monoclinic BaCaPd3PtTl2In2 (Pm, #6), (013)-oriented surface | DFT (PBEsol) | surface energy 0.8 J/m2
triclinic C8H8N2OS (P-1, #2) | r²SCAN+rVV10 | energy above hull 188 meV/atom | cohesive energy 4.93 eV/atom | density 1.60 g/cm³
tetragonal Sr2Au4ZnSi3 (P-4m2, #115) | r2SCAN meta-GGA | states at the Fermi level per eV per atom of its element (Sr 4d) 0.54 | states at the Fermi level per eV per atom of its element (Au 5d) 0.12 | states at the Fermi level per eV per atom of its element (Zn 3d) 0.008 | states at the Fermi level per eV per atom of its element (Si 3p) 0.48
K3P (P63/mmc) | r²SCAN+rVV10 | energy above hull 0.0 meV/atom | cohesive energy 1.94 eV/atom | density 1.80 g/cm³
ScAgIn2 (P4/mmm) | r2SCAN meta-GGA | electrons per atom (filled shells, In 5p) 2.3 | band centre from the Fermi level (filled shells, In 5p) -2.91 eV
orthorhombic Ru2Ir2Co (Immm, #71) | DFT (PBEsol) | net moment 0.1 μB/atom
tetragonal ZnInGaSnN4 (P-42_1m, #113), neutral Ga monovacancy (V_Ga), Ga-rich | r2SCAN meta-GGA | defect formation energy 6.7 eV
monoclinic K3Pm2AcSe6 (C2/m, #12) | HSE06 hybrid DFT (remark: 4f levels left out) | calculated least direct gap 3.19 eV | calculated band gap with spin-orbit coupling 2.71 eV | calculated least direct gap with spin-orbit coupling 3.13 eV
trigonal HfTa23C12 (P3m1, #156) | r2SCAN meta-GGA | energy of formation -0.7 eV/atom
hexagonal EuLiP (P6_3/mmc, #194) | PET-OMat-S (machine-learned potential) | lowest optical phonon at the zone centre (negative if imaginary) 72.97 cm⁻¹
scandium orthoaluminate perovskite | revTPSS | volume 9 Å³/atom; vs measured: volume 9.30 Å³/atom (293 K, diffraction)
tetragonal AgInGeTe4 (I-4, #82), Ag monovacancy (V_Ag) | r²SCAN+rVV10 with HSE06 band edges | transition level above valence band (0/-1) 0.03 eV | transition level below conduction band (0/-1) 1.32 eV
tetragonal Ca2ZnN2 (I4/mmm, #139), Ca antisite on the Zn site (Ca_Zn) | r²SCAN with HSE06 band edges | zero phonon line (electron capture at charge +1) 1.30 eV | relaxation energy (electron capture at charge +1) 0.27 eV | mean phonon energy (electron capture at charge +1) 51 meV | lower bound on the Huang Rhys factor (electron capture at charge +1) 5.3 | classical barrier to nonradiative capture (electron capture at charge +1) 1.00 eV | emission peak if radiative (electron capture at charge +1) 1.04 eV
YRh5 on Ge(110) | r²SCAN with HSE06 band edges (remark: this method failed its lab check) | electron barrier 0.53 eV | hole barrier 0.13 eV
orthorhombic W2CSi (Pmm2, #25) | HSE06 hybrid DFT | calculated band gap 0.0 eV
CsRhF6 (R-3) | r2SCAN meta-GGA | hole mass (along c) 12 m_e